{"formula": "ferrite (Fe)", "xc": "B3LYP", "m_spin(Fe) [Bohr magnetons]": 2.96, "experiment": "ordered moment = 2.2 μB (for Fe, neutron scattering)"}
{"formula": "Zr2GeSi", "sg": "P21/m", "xc": "r²SCAN", "remark": "metallic, and in good metals electrons carry most of the heat", "Pugh's ductility index (B/G)": 1.63, "longitudinal elastic wave velocity (vl) [km/s]": 6.29, "transverse acoustic velocity [km/s]": 3.65, "Debye sound velocity vD [km/s]": 4.05, "Debye temperature TD [K]": 459, "minimal lattice thermal conductivity (k_min) [W/(m·K)]": 1.1}
{"formula": "Pb₃SnTe₄", "sg": "Pm3̄m, cubic", "case": "CB electrons", "xc": "r2SCAN+SOC", "remark": "The undoped crystal's own electrons and holes change the coefficient by 10 μV/K or more up to 10¹⁹ per cm³ at 300 K, up to 10¹⁹ at 600 K and up to 10²⁰ at 900 K, and the second set's often at heavier doping and lower temperature too. Those values hang on the overlap, and on giving electrons and holes the same relaxation time. r2SCAN can close a real gap. HSE06 gives these bands no gap", "highest power factor normalised by the relaxation time at 300 K [×10¹⁰ W/(m K² s)]": 6.6, "highest power factor normalised by the relaxation time at 600 K [×10¹⁰ W/(m K² s)]": 27, "highest power factor normalised by the relaxation time at 900 K [×10¹⁰ W/(m K² s)]": 60}
{"formula": "SrSn₄Se₅", "sg": "Immm, orthorhombic", "xc": "r2SCAN+rVV10", "density [g/cm3]": 5.73}
{"formula": "Pt12AgSb3", "sg": "P4/mmm", "xc": "r²SCAN", "CIELAB lightness L*": 82, "CIELAB a*": -1, "CIELAB b*": -1, "metric chroma C*ab": 1}
{"formula": "Ba₂ScGaSe₅", "sg": "Cmc2₁, orthorhombic", "xc": "HSE", "calculated band-gap energy [eV]": 2.06}
{"formula": "InGaWO₆", "sg": "P3̄1c, trigonal", "xc": "r²SCAN", "Pugh's ductility index (B/G)": 2.34, "longitudinal elastic wave velocity (vl) [km/s]": 6.15, "transverse acoustic velocity [km/s]": 3.21, "Debye sound velocity vD [km/s]": 3.59, "Debye temperature TD [K]": 475, "minimal lattice thermal conductivity (k_min) [W/(m·K)]": 1.4}
{"formula": "Sr₂ZnN₂", "sg": "I4/mmm, tetragonal", "case": "O on the N site, at the allowed chemical potentials that minimize its formation energy", "xc": "r2SCAN with HSE06 band edges", "remark": "further charges may be stable", "E_f(q = -1, EF = E_VBM) [eV]": 3.26}
{"formula": "Ba₄AlSbO₈", "sg": "Cmmm, orthorhombic", "case": "temperature: 300 K", "xc": "r²SCAN", "κph [W/(m·K)]": 4.9, "kL (no isotope scattering) [W/(m·K)]": 4.9, "polycrystalline lattice thermal conductivity (100 nm grain size) [W/(m·K)]": 3.2, "phononic thermal diffusivity [mm²/s]": 2.2, "CV/V [MJ/(m³ K)]": 2.24, "anharmonic phonon linewidth as a percentage of phonon frequency (weighted by heat capacity)": 2.5}
{"formula": "SiO₂", "sg": "Cmcm, orthorhombic", "xc": "r²SCAN", "C44 [GPa]": 60.1, "C55 [GPa]": 30.2, "C66 [GPa]": 65.4}
{"formula": "Cu2CrS4", "sg": "P-42m", "xc": "r²SCAN", "remark": "doubtful: it includes the strain energy of another functional's geometry", "ΔHf [eV per atom]": -0.45}
{"formula": "Pt₃Au₂", "sg": "R3̄m, rhombohedral", "xc": "r²SCAN", "worst-axis ρ0λ [×10⁻¹⁶ Ω m²]": 10.1}
{"formula": "Ti₆N₅", "sg": "C2/m, monoclinic", "xc": "BEEF-vdW", "calculated band-gap energy [eV]": 0.00}
{"formula": "ordered Ge₀.₁₂₅Si₀.₈₇₅", "sg": "P3m1, trigonal", "xc": "HSE", "calculated lowest direct bandgap [eV]": 1.579}
{"formula": "La₃MgAl₈", "sg": "R3m, rhombohedral", "xc": "r²SCAN", "Re(ε) at 633 nm": -10, "dielectric loss factor ε″ at 633 nm wavelength": 32}
{"formula": "MgSb₂Se₄", "sg": "Cmc2₁, orthorhombic", "xc": "r2SCAN+rVV10 shifted to the HSE06 gap", "calculated absorption threshold measured from the band-gap energy [eV]": 0.13, "absorption threshold for vertical transitions at α = 10 μm⁻¹ [eV]": 2.24, "α at 589 nm (direct transitions only) [per μm]": 5.1, "theoretical maximum power conversion efficiency of a 0.5 μm thick solar cell from direct absorption [%]": 24.5}
{"formula": "PdN2Se", "sg": "Cmcm", "xc": "r2SCAN+rVV10", "remark": "elastically unstable", "density [g/cm3]": 3.83}
{"formula": "CaBi6V4O20", "sg": "P-1", "case": "N on O's site, site 2i at 0.06 0.81 0.42", "xc": "r2SCAN with HSE06 band edges", "ε(3+/2+) − Ev [eV]": 0.73, "Ec − ε(3+/2+) [eV]": 3.25}
{"formula": "glassy Ge₂SeS", "xc": "r2SCAN+rVV10", "remark": "a learned potential made the glass; this method failed its lab check; its conductivities tend to be low", "AF thermal conductivity at 600 K [W/(m·K)]": 0.229}
{"formula": "Cs3Rb2KH6", "sg": "C2/m", "xc": "r2SCAN+SOC", "valence-band spin splitting Δv [meV]": 0.00, "spin-splitting parameter α of the valence band [eV Å]": 0.00, "conduction-band spin splitting [meV]": 0.00, "conduction band spin splitting parameter αc [eV Å]": 0.00}
{"formula": "YAgBi₂", "sg": "P4/nmm, tetragonal", "xc": "r2SCAN+rVV10", "imaginary part of the dielectric constant due to interband transitions at 0.5 eV": 57, "imaginary part of the dielectric constant due to interband transitions at 0.75 eV": 24, "imaginary part of the dielectric constant due to interband transitions at 1 eV": 16, "imaginary part of the dielectric constant due to interband transitions at 1.25 eV": 17, "imaginary part of the dielectric constant due to interband transitions at 1.5 eV": 20, "imaginary part of the dielectric constant due to interband transitions at 2 eV": 21}
{"formula": "AgZnPS₄", "sg": "Pna2₁, orthorhombic", "case": "Sr on the Ag site", "xc": "HSE", "ε(+/−) − Ev [eV]": 2.54, "Ec − ε(+/−) [eV]": 0.85}
{"formula": "W₂O₅", "sg": "Cmmm, orthorhombic", "xc": "r2SCAN+U", "unsigned on-site spin magnetic moment (W, w/ SOC) [Bohr magnetons]": 0.49, "net μ_spin (SOC) [μB per formula unit]": 1.91}
{"formula": "Ti₄VCo₃", "sg": "Pmmm, orthorhombic", "xc": "r²SCAN", "magnetization [T]": 0.001, "spin polarisation at the Fermi level [%]": -72}